First-principles data

## hexagonal NaNbB4 (P6/mmm)
DFT-PBE results
total magnetic moment per atom: 0.0 Bohr magnetons per atom

## tetragonal Zn2SeCl2 (I-4m2)
r²SCAN+rVV10 results
total magnetic moment per atom: 0.0 Bohr magnetons per atom

## cubic Zr3Pt3Sb4 (I-43d)
DFT-PBE results
total magnetic moment per atom: 0.0 Bohr magnetons per atom

## PdCd3 (I4/mmm)
DFT (r2SCAN) results
total magnetic moment per atom: 0.0 Bohr magnetons per atom

## tetragonal Na2GaAlC2 (P-4m2)
DFT (r2SCAN) results
total magnetic moment per atom: 0.0 Bohr magnetons per atom

## orthorhombic BaZr2O5 (Cmmm)
hybrid DFT (HSE06) results
total magnetic moment per atom: 0.0 Bohr magnetons per atom

## FeNi (Pm-3m)
rev-vdW-DF2 results
total magnetic moment per atom: 1.7 Bohr magnetons per atom
observed: FeNi (alloy, Fm-3m): saturation moment per atom 1.64 μB (magnetic induction)

## Tl4AgTe2I (I4/mcm)
r²SCAN+rVV10 results
total magnetic moment per atom: 0.0 Bohr magnetons per atom

## KPdCrF6 (Cc)
r²SCAN+U results
total magnetic moment per atom: 0.0 Bohr magnetons per atom

## Er2NiSn6 (Cmmm)
DFT (r2SCAN) results
remark: 4f moments left out
total magnetic moment per atom: 0.0 Bohr magnetons per atom

## tetragonal Li3NiMn2F12 (I41md)
r²SCAN+U results
remark: the magnetic order is undecided
total magnetic moment per atom: 0.0 Bohr magnetons per atom

## rhombohedral NaBe2(BO3)F2 (R32)
DFT (r2SCAN) results
total magnetic moment per atom: 0.0 Bohr magnetons per atom

## BaIn4P (Cmcm)
DFT (r2SCAN) results
total magnetic moment per atom: 0.0 Bohr magnetons per atom

## La2Rh5Te3 (P-4m2)
DFT (r2SCAN) results
total magnetic moment per atom: 0.3 Bohr magnetons per atom

## cubic NaZnF3
DFT-PBE results
total magnetic moment per atom: 0.0 Bohr magnetons per atom

## Cs5Lu3Cr2S10 (R-3m)
r²SCAN+rVV10 results
remark: the magnetic order is undecided
total magnetic moment per atom: 0.0 Bohr magnetons per atom

## monoclinic MnCdV2O7 (C2)
LDA+U results
total magnetic moment per atom: 0.5 Bohr magnetons per atom

## cubic Bi2O3 (Fd-3m)
DFT (r2SCAN) results
total magnetic moment per atom: 0.0 Bohr magnetons per atom

## Sr2MgSi2O7 (P-1)
DFT (r2SCAN) results
total magnetic moment per atom: 0.0 Bohr magnetons per atom

## tetragonal Na2Sr2Hg (P4/mmm)
DFT (r2SCAN) results
total magnetic moment per atom: 0.0 Bohr magnetons per atom

## trigonal Li7SbS2 (P3m1)
DFT (r2SCAN) results
total magnetic moment per atom: 0.0 Bohr magnetons per atom

## monoclinic Mg2TcO4 (C2/c)
DFT (r2SCAN) results
total magnetic moment per atom: 0.0 Bohr magnetons per atom

## orthorhombic KNaRhH5 (Pmm2)
DFT (r2SCAN) results
total magnetic moment per atom: 0.0 Bohr magnetons per atom

## MgPdIn (I4mm)
r²SCAN+rVV10 results
total magnetic moment per atom: 0.0 Bohr magnetons per atom

## orthorhombic ZnSeO3 (Pnma)
DFT (r2SCAN) results
total magnetic moment per atom: 0.0 Bohr magnetons per atom

## monoclinic Ag2Ni2TiO5 (Pm)
r²SCAN+U results
total magnetic moment per atom: 0.0 Bohr magnetons per atom

## cubic CrS2 (Pa-3)
DFT (r2SCAN) results
total magnetic moment per atom: 0.7 Bohr magnetons per atom

## orthorhombic TlCaHfF7 (Cmcm)
hybrid DFT (HSE06) results
total magnetic moment per atom: 0.0 Bohr magnetons per atom

## hexagonal Cs2CuInCl6 (P-6m2)
r²SCAN+rVV10 results
total magnetic moment per atom: 0.0 Bohr magnetons per atom

## tetragonal Mn5FeIr4 (I41md)
DFT (r2SCAN) results
total magnetic moment per atom: 0.0 Bohr magnetons per atom

## Pt5SbP (P4/mmm)
DFT (r2SCAN) results
total magnetic moment per atom: 0.0 Bohr magnetons per atom

## monoclinic BaRu2O7 (C2)
DFT (r2SCAN) results
total magnetic moment per atom: 0.0 Bohr magnetons per atom